Computed values

Within r²SCAN+SOC, BaAs (P-62m, no. 189) is found to have a spin splitting of the valence band of 0.00 meV and a CB spin splitting of 0.00 meV.
Within r2SCAN, β-strontium orthosilicate is found to have an elastic constant C46 of -4.7 GPa.
Within LDA, FeRh2Ge (Fm-3m) (on the lattice of FeCo2Ge) is found to have a DOS near E_F (about ±0.2 eV) of 1.203 states/eV per atom, an avg. Fermi velocity v_F of 2.001 10⁵ m/s, a degree of spin polarisation around E_F of -81.88 % and a highest spin magnetic moment among all atomic sites of 2.449 μ_B.
Al2Mg2S3Te2 (P-3m1, no. 164) (ε_biax = -0.8% in the (0001) plane) was studied in HSE06+D3, where its lowest zone-center optical phonon frequency (negative if imaginary) equals 30.19 cm⁻¹.
GeS (germanium monosulfide) (I4/m, no. 87) was studied in r²SCAN+rVV10, where its effective mass of conduction electrons within the a–b plane equals 0.75 m₀ and its electron effective mass along c equals 0.44 m₀.
Within r2SCAN, Sn2Zn2Ba (P4/nmm, no. 129) is found to have a calculated density of 6.56 g/cc, an energy relative to competing phases of -21 meV/atom, a cohesive energy of the solid of 2.77 eV per atom and a DOS(E_F) of 0.25 per eV per atom. As measured, it has a density of 6.63 g/cm³ (CaBe2Ge2 type, measured density).
Bi2Zr2O7 (Fd-3m) was studied in HSE06, where its heat of formation equals -2.39 eV per atom.
Rb4B9S9 (P-1, no. 2) was studied in r2SCAN, where its pressure derivative of the band gap equals -81.5 meV/GPa, its theoretical bandgap volume deformation potential α_V equals 1.17 eV, its theoretical V(∂E_g^dir/∂V) equals 0.96 eV and its bulk modulus (K) equals 14.4 GPa.
Within r2SCAN, Tc2Sr2BaO7 (001) (I4/mmm, no. 139) is found to have a surface ionization energy of 2.74 eV.
Cd2ULaSb2O2 (P4mm, no. 99) was studied in r2SCAN, where its J_s equals 0.19 T.
Within r2SCAN, CdPd2Zr (Fm-3m, no. 225) is found to have a heat of formation of -0.62 eV per atom.
Within HSE06, p-type carriers in PrKTe2 (R-3m, no. 166) is found to have a S (600 K, doping 1e+18 cm⁻³) of 594 μV/K, a S (600 K, doping 1e+19 cm⁻³) of 397 μV/K, a S (600 K, doping 1e+20 cm⁻³) of 209 μV/K and a S (600 K, doping 1e+21 cm⁻³) of 75 μV/K.
TiRhCuGa (F-43m) was studied in PET-OMat-S (machine-learned potential) (remark: without LO-TO splitting), where its highest optical phonon frequency at Γ equals 229 cm⁻¹.
UO2Cl (Cmcm, no. 63) was studied in HSE06, where its theoretical VBM–CBM gap equals 3.28 eV.
Sb2S3 (antimony trisulfide) (R-3m, no. 166) was studied in r²SCAN+rVV10, where its electric field gradient (EFG) V_zz at antimony nuclei equals -0.90 ×10²¹ V/m², its EFG asymmetry parameter η at the Sb site equals 0.00, its abs(C_Q) for Sb equals 11.8 MHz and its max. NQR freq. (Sb) equals 3.54 MHz.
Au_i migration in ordered zinc blende In0.5Ga0.5As (charge state +1) was studied in RPA+ on r²SCAN's orbitals, where its migration energy within the (0 0 1) plane equals 0.43 eV.
SrMgSn2Cl8 (P2/m) was studied in r²SCAN+rVV10, where its energy offset between the first and second valence bands equals 0.23 eV.
Within r²SCAN+rVV10, Ag (silver) is found to have a bulk modulus K of 113 GPa. When it is measured, the bulk modulus is 100.7 GPa (300 K).
Within r2SCAN, NbCo2BaN3 (Pm, no. 6) is found to have a net magnetization of 0.00 μ_B/atom.
Within DD-RSH-CAM, the hydrogen interstitial (H_i) in Zr7Cu4S16 (R3m, no. 160) is found to have a donor level (+/0) above E_v of 1.32 eV and a donor level (+/0) below E_c of 0.00 eV.
A neutral P vacancy in Sr2CaP4 (Fdd2) (site 16b at 0.08 0.5 0.49, P-rich) was studied in r²SCAN+rVV10, where its formation energy E_f equals 1.80 eV.
HfY2CaSe6 (Imma, no. 74) was studied in r2SCAN, where its theoretical smallest valence-to-conduction band separation at the same k-point equals 1.45 eV.
CoLaGe (P4/nmm, no. 129) (spin-paired calculation) was studied in PBEsol, where its volume equals 19.8 Å^3/atom. Experiment gives CoLaGe (P4/nmm) a volume of 20.60 Å³/atom (diffraction).
the germanium–magnesium sulfide heterointerface, pseudomorphic on MgS(110) was studied in HSE06+SOC, where its valence band offset (Ge relative to MgS) equals 3.323 eV, its theoretical bandgap of Ge equals 0.713 eV and its theoretical bandgap of MgS equals 4.539 eV.
Li3Ni3O3F5 (Cm) was studied in HSE06, where its theoretical VBM–CBM gap equals 1.74 eV.
Within HSE06, Al2PAsO8 (Cmmm, no. 65) ([001], [100] shear strain component = +2.4%) is found to have a theoretical min. direct gap of 4.127 eV, an E(ε) − E(0) of 3.766 meV/atom and a shear stress component of 5.962 GPa.
Within RPA+ on r²SCAN's orbitals, Zn migration by the interstitial mechanism in GaP (zinc-blende, charge 0) is found to have a migration energy for three-dimensional diffusion of 1.10 eV.
Within r2SCAN, PdCuAu5 (Cmmm) is found to have a Drude plasma frequency of 6.70 eV, a root mean square (RMS) electron velocity on the Fermi surface of 10.2 ×10⁵ m/s, a resistivity–mean free path product (ρλ) of 11.6 ×10⁻¹⁶ Ω m², a plasma frequency along the direction where it is lowest of 6.17 eV, a max. plasma freq. of 7.29 eV and a best-axis ρλ of 10.3 ×10⁻¹⁶ Ω m².
Mg4Ag5Sn (P4/mmm) was studied in r2SCAN, where its (ρλ)_max (worst transport axis) equals 20.9 ×10⁻¹⁶ Ω m².
KAgPuSe3 (Cmcm) was studied in r²SCAN+rVV10, where its energy above the convex hull equals 0.0 meV/atom, its cohesive energy of the solid equals 3.94 eV per atom, its calculated density equals 6.44 g/cc and its DFT+SOC formation energy equals -1.300 eV per atom.
Within LDA, Ag2Au5Mn (I4/mmm, no. 139) (remark: doubtful) is found to have an E_MAE (easy axis > 0) of -0.150 meV/atom and a volumetric magnetocrystalline anisotropy K_mc (positive for easy axis, negative for easy plane) of -1.501 MJ/m³.
C16H16Cl4N2O6U (P-1, no. 2) was studied in r²SCAN+rVV10, where its shortest H–O distance equals 1.02 Å, its shortest N–H distance equals 1.03 Å, its shortest H–C distance equals 1.08 Å, its shortest C–O distance equals 1.23 Å, its C–C nearest-neighbor distance equals 1.34 Å and its shortest U–O distance equals 1.77 Å.